{"formula": "monoclinic CoMn3N4", "sg": "C2/m, No. 12", "xc": "r2SCAN, quasi-harmonic to first order, at constant pressure, with the electrons' part, if any", "Cp(300 K) from r2SCAN [J/(mol K)]": 168.0}
{"formula": "NiPd5Au6", "sg": "Immm", "xc": "r²SCAN", "E_hull [meV atom⁻¹]": 42, "cohesive energy [eV/atom]": 3.87, "DOS at EF [per eV per atom]": 0.48, "unrenormalised electronic heat capacity coefficient [mJ/(mol K²)]": 13.6, "mass density [g cm⁻³]": 15.41, "E_form (SOC) [eV/atom]": -0.070}
{"formula": "orthorhombic BaZnS2", "sg": "Pnma, No. 62", "xc": "r2SCAN+rVV10", "heat capacity Cv at 50 K [J/(mol K)]": 34.0, "heat capacity Cv at 100 K [J/(mol K)]": 64.4, "heat capacity Cv at 200 K [J/(mol K)]": 86.8, "heat capacity Cv at 298 K [J/(mol K)]": 93.6, "heat capacity Cv at 600 K [J/(mol K)]": 98.0, "heat capacity Cv at 1000 K [J/(mol K)]": 99.2}
{"formula": "VMo3", "sg": "Fm-3m", "xc": "r²SCAN", "heat capacity Cv at 50 K [J/(mol K)]": 12.4, "heat capacity Cv at 100 K [J/(mol K)]": 48.8, "heat capacity Cv at 200 K [J/(mol K)]": 81.6, "heat capacity Cv at 298 K [J/(mol K)]": 91.2, "heat capacity Cv at 600 K [J/(mol K)]": 97.6, "heat capacity Cv at 1000 K [J/(mol K)]": 98.8}
{"formula": "rhombohedral Sr2MgPtO6", "sg": "R-3, No. 148", "xc": "r²SCAN", "heat capacity Cv at 50 K [J/(mol K)]": 41, "heat capacity Cv at 100 K [J/(mol K)]": 95, "heat capacity Cv at 200 K [J/(mol K)]": 166, "heat capacity Cv at 298 K [J/(mol K)]": 200, "heat capacity Cv at 600 K [J/(mol K)]": 234, "heat capacity Cv at 1000 K [J/(mol K)]": 244}
{"formula": "hexagonal MgRhAs", "sg": "P-62m, No. 189", "xc": "r²SCAN", "E_hull [meV atom⁻¹]": 59, "cohesive energy [eV/atom]": 3.99, "DOS at EF [per eV per atom]": 0.31, "unrenormalised electronic heat capacity coefficient [mJ/(mol K²)]": 2.16, "mass density [g cm⁻³]": 7.00}
{"formula": "orthorhombic NbCu5", "sg": "Cmmm, No. 65", "xc": "PBEsol+DMFT", "Sommerfeld coefficient γ [mJ/(mol K²)]": 5.880}
{"formula": "rhombohedral IrNi", "sg": "R-3m, No. 166", "xc": "PBEsol+DMFT", "Sommerfeld coefficient γ [mJ/(mol K²)]": 10.120}
{"formula": "hexagonal MnNiAs", "sg": "P-62m, No. 189", "xc": "r²SCAN", "heat capacity Cv at 50 K [J/(mol K)]": 19.8, "heat capacity Cv at 100 K [J/(mol K)]": 47.4, "heat capacity Cv at 200 K [J/(mol K)]": 65.7, "heat capacity Cv at 298 K [J/(mol K)]": 70.5, "heat capacity Cv at 600 K [J/(mol K)]": 73.8, "heat capacity Cv at 1000 K [J/(mol K)]": 74.4}
{"formula": "monoclinic Mo5N4", "sg": "P21/c, No. 14", "xc": "PET-MAD, harmonic, on a structure that the potential relaxed and DFT didn't", "upper-to-lower edge frequency ratio of the lowest phonon band gap (machine-learning potential, 1 if no gap)": 1.25, "zero-point energy from a machine-learned potential [meV atom⁻¹]": 59.7, "MLIP vibrational entropy S_vib at 298 K [J/(mol K)]": 179.1}
{"formula": "monoclinic ordered Hf2.5Zr0.5N2", "sg": "C2/m, No. 12", "xc": "r²SCAN", "E_hull [meV atom⁻¹]": 76, "cohesive energy [eV/atom]": 7.20, "DOS at EF [per eV per atom]": 0.42, "unrenormalised electronic heat capacity coefficient [mJ/(mol K²)]": 5.00, "mass density [g cm⁻³]": 12.33, "E_form (SOC) [eV/atom]": -1.534}
{"formula": "Ti2Cr", "sg": "I4/mmm", "xc": "r²SCAN", "E_hull [meV atom⁻¹]": 64, "cohesive energy [eV/atom]": 4.22, "DOS at EF [per eV per atom]": 0.56, "unrenormalised electronic heat capacity coefficient [mJ/(mol K²)]": 3.93, "mass density [g cm⁻³]": 4.98}
{"formula": "monoclinic Ag2TeSe2S", "sg": "Cc, No. 9", "xc": "r2SCAN+rVV10", "vibrational contribution to the entropy at 50 K [J/(mol K)]": 58.2, "vibrational contribution to the entropy at 100 K [J/(mol K)]": 124.2, "vibrational contribution to the entropy at 200 K [J/(mol K)]": 213.0, "vibrational contribution to the entropy at 298 K [J/(mol K)]": 269.4, "vibrational contribution to the entropy at 600 K [J/(mol K)]": 372.0, "vibrational contribution to the entropy at 1000 K [J/(mol K)]": 447.6}
{"formula": "monoclinic Sc6ZrIn3", "sg": "P21/m, No. 11", "xc": "r²SCAN", "E_hull [meV atom⁻¹]": 91, "cohesive energy [eV/atom]": 4.04, "DOS at EF [per eV per atom]": 0.82, "unrenormalised electronic heat capacity coefficient [mJ/(mol K²)]": 19.3, "mass density [g cm⁻³]": 5.06}
{"formula": "chalcopyrite CuAlSe2", "sg": "I-42d, No. 122", "xc": "first-order quasi-harmonic phonons in HSE06 (with r2SCAN's k-mesh correction)", "HSE06 direction-averaged linear CTE at 300 K [ppm/°C]": 9.3, "mean linear thermal expansion coefficient from 300 to 1000 K calculated with HSE06 [ppm/°C]": 10.0, "HSE06 Grüneisen parameter γ at 300 K": 1.06, "thermal pressure coefficient γV at 300 K calculated with HSE06 [MPa/K]": 1.82, "HSE06 bulk modulus (Reuss average) at 300 K [GPa]": 63.6, "heat capacity at constant pressure at 300 K by HSE06 [J/(mol K)]": 92.8, "measured": "bulk modulus = 84 GPa (chalcopyrite)"}
{"formula": "orthorhombic Ti2AuO", "sg": "Cmcm, No. 63", "xc": "r²SCAN", "E_hull [meV atom⁻¹]": 119, "cohesive energy [eV/atom]": 5.44, "DOS at EF [per eV per atom]": 0.64, "unrenormalised electronic heat capacity coefficient [mJ/(mol K²)]": 6.08, "mass density [g cm⁻³]": 9.64, "E_form (SOC) [eV/atom]": -1.551}
{"formula": "monoclinic BiIrO4", "sg": "P21/c, No. 14", "xc": "r²SCAN", "E_hull [meV atom⁻¹]": 28, "cohesive energy [eV/atom]": 4.48, "DOS at EF [per eV per atom]": 0.44, "unrenormalised electronic heat capacity coefficient [mJ/(mol K²)]": 6.24, "mass density [g cm⁻³]": 10.2, "E_form (SOC) [eV/atom]": -0.958}
{"formula": "monoclinic Tm2OS2", "sg": "P21/c, No. 14", "xc": "r²SCAN", "vibrational contribution to the entropy at 50 K [J/(mol K)]": 14.0, "vibrational contribution to the entropy at 100 K [J/(mol K)]": 44.5, "vibrational contribution to the entropy at 200 K [J/(mol K)]": 100.0, "vibrational contribution to the entropy at 298 K [J/(mol K)]": 141.5, "vibrational contribution to the entropy at 600 K [J/(mol K)]": 223.0, "vibrational contribution to the entropy at 1000 K [J/(mol K)]": 285.0}
{"formula": "hexagonal Sc3RuGa2Al3(10-10)", "sg": "P-62m, No. 189", "case": "slab thickness = 5.7 Å", "xc": "PBEsol+DMFT", "Sommerfeld coefficient γ [mJ/(mol K²)]": 21.690}
{"formula": "rhombohedral La6YCd", "sg": "R32, No. 155", "xc": "a learned potential, harmonic, on a structure that the potential relaxed and DFT didn't", "upper-to-lower edge frequency ratio of the lowest phonon band gap (machine-learning potential, 1 if no gap)": 1, "zero-point energy from a machine-learned potential [meV atom⁻¹]": 13.6, "MLIP vibrational entropy S_vib at 298 K [J/(mol K)]": 422.4}
{"formula": "OsSi2P4", "sg": "Pc", "xc": "r2SCAN, harmonic", "ω_upper/ω_lower of the lowest phonon gap (r2SCAN, 1 if none)": 1.03, "zero-point energy (r2SCAN) [meV atom⁻¹]": 61.6, "entropy of lattice vibrations at 298 K at the r2SCAN level [J/(mol K)]": 130.2}
{"formula": "rhombohedral Au", "sg": "R-3m, No. 166", "xc": "GGA-PBEsol", "lowest optical phonon frequency at Γ (imaginary shown as negative) [cm⁻¹]": 35.42, "orientation-averaged linear thermal expansion coefficient αL(300 K) [ppm/°C]": 14.72, "overall Grueneisen parameter (T = 300 K)": 3.180, "isobaric heat capacity at 300 K [J/(mol K)]": 25.78, "S(298.15 K) [J/(mol K)]": 48.10, "measured": "Au (Fm-3m): linear thermal expansion coefficient = 14.2 10⁻⁶/K (298 K, CRC Handbook value), heat capacity = 6.17 cal/(mol K), standard entropy = 11.4 cal/(mol K) (298 K, third-law calorimetry); Au (fcc, Fm-3m): Grüneisen parameter = 3.03 (298 K, from expansion, compressibility and heat capacity)"}
{"formula": "NbZnGa", "sg": "P4/nmm", "xc": "PBEsol+DMFT", "Sommerfeld coefficient γ [mJ/(mol K²)]": 1.416}
{"formula": "monoclinic Ti3V2N4", "sg": "C2/m, No. 12", "case": "at p = 4 GPa", "xc": "PBEsol+DMFT", "Sommerfeld coefficient γ [mJ/(mol K²)]": 5.652}